Computed values

compound; symmetry; functional; energy of formation [eV per atom]; experiment
SnTiNi2; Fm-3m, No. 225; revPBE; -0.41; formation enthalpy = -0.485 eV/atom (298 K, direct reaction calorimetry)